Computed values

In experiments on LaGaO3 (Pnma), the band gap is 4.4 eV. According to G0W0 with spin-orbit coupling, rhombohedral lanthanum gallate [R-3c, no. 167] has a theoretical band gap of 5.95 eV.
According to SOGGA11-X, MgGa₂SeS₂Te [P1, no. 1] has a theoretical band gap of 4.57 eV.
At the PBEsol+SOC level, Co4LiGaGe2 [P4/mmm] (1 + 1 superlattice) shows a theoretical band gap of 0.00 eV.
At the HSE12 level, In₂Al₂PAs₃ [Cmm2, no. 35] shows a theoretical band gap of 2.01 eV.
According to DD-RSH-CAM, Au₂SiSe₃ [Cmc2₁, no. 36] has a theoretical band gap of 2.58 eV.
According to evGW0@PBEsol, YCuSSe [Cmm2] has a theoretical band gap of 1.80 eV.
According to DFT-LDA, Pt₃SSe₂Te₃ [P3m1, no. 156] (+2% uniaxial strain along [1-100]) has a theoretical band gap of 0.00 eV.
At the HSE06 hybrid DFT level, C₁₃H₁₆O₃ [P2₁, no. 4] shows a theoretical band gap of 5.50 eV.
When Mg3N2 (anti-bixbyite, Ia-3) at ambient pressure is measured, the band gap is 2.8 eV. At the mTASK level, Mg3N2 [R-3c] (at 8 GPa) shows a theoretical band gap of 3.14 eV.
According to r2SCAN+rVV10, Rb2ZrS4 [Pbca] has a theoretical band gap of 2.25 eV.
At the HSE06 hybrid DFT level, TiRu₃ [P6₃/mmc, no. 194] shows a theoretical band gap of 0.00 eV.
According to PBEsol+DMFT, W₂TiAl [P4₂/mmc, no. 131] has a theoretical band gap of 0.00 eV.
At the HSE06 hybrid DFT level, Rb4CaCl6 [R-3c] shows a theoretical band gap of 6.45 eV.
At the TASK level, Cu₂In₂TiS₄ [P4₂/mcm, no. 132] shows a theoretical band gap of 1.36 eV.
According to HSE06 hybrid DFT, Pd2AuSn2 [C2/m] has a theoretical band gap of 0.00 eV.
According to r2SCAN+rVV10, MgInGaSe4 [I-4] has a theoretical band gap of 2.22 eV.
As measured, CdSiAs2 (I-42d) has a band gap of 1.55 eV (chalcopyrite, at Γ). According to HSE06 hybrid DFT, chalcopyrite cadmium silicon arsenide has a theoretical band gap of 1.43 eV.
At the r2SCAN meta-GGA level, Zr₂Ni₂In [P4/mbm, no. 127] shows a theoretical band gap of 0.00 eV.
According to HSE06 hybrid DFT, MoCu₄ [I4/m, no. 87] (on the lattice of MoNi4) has a theoretical band gap of 0.00 eV.
According to HSE06 hybrid DFT, a (10-10) slab of ZrTiSn [P-62m, no. 189] (19.3 Å film) has a theoretical band gap of 0.00 eV.
At the HSE06 hybrid DFT level, SrTiV2O8 [P-3m1] (started as P-3) shows a theoretical band gap of 3.81 eV.
According to r2SCAN meta-GGA, CrMnAl24 [C2/m] has a theoretical band gap of 0.00 eV.
At the SCAN level, Ag₂AuSn [P4/mmm, no. 123] (on the lattice of Cu2AuSn) shows a theoretical band gap of 0.00 eV.
At the HSE06 hybrid DFT level, C₆H₁₁BrN₂O [P-1, no. 2] shows a theoretical band gap of 3.85 eV.
At the HSE06 hybrid DFT level, CaAgBiTe3 [P21/m] shows a theoretical band gap of 1.45 eV.
According to r2SCAN meta-GGA, Hf3Zr2TiAu6 [Cmm2] has a theoretical band gap of 0.00 eV.
At the WC level, HfPd [P2₁/m, no. 11] shows a theoretical band gap of 0.00 eV.
According to DFT (PBEsol), BeZnTe2 [P-4m2] (+1.5% biaxial strain in the (001) plane, other dimensions held) has a theoretical band gap of 1.73 eV.
At the r2SCAN meta-GGA level, HfTaW4C4 [P2/m] shows a theoretical band gap of 0.00 eV.
At the HSE06 hybrid DFT level, Cs₂SbHCl₆ [Cm, no. 8] shows a theoretical band gap of 3.91 eV.
According to HSE06 hybrid DFT, IrRhNi₂ [I-4m2, no. 119] has a theoretical band gap of 0.00 eV.
According to HSE06 hybrid DFT, KNaAuP [P2₁/m, no. 11] has a theoretical band gap of 1.14 eV.